First-principles data

crystal  symmetry  case  functional  remark  highest phonon wavenumber at q = 0 (without LO–TO splitting) [cm-1]  observed
ScTlFr2Cl6  Fm-3m  -  r²SCAN  without LO-TO splitting  291  -
TaYO4  P21/c  -  r²SCAN  without LO-TO splitting  869  TaYO4 (C2/c): highest zone-centre phonon 825 cm⁻¹ (powder, Raman at room temperature)
Ti2SiC  R3m  -  r²SCAN  without LO-TO splitting  637  -
SrSc2Se4  Fd-3m  on the lattice of SrLu2Se4  r²SCAN  without LO-TO splitting  245  -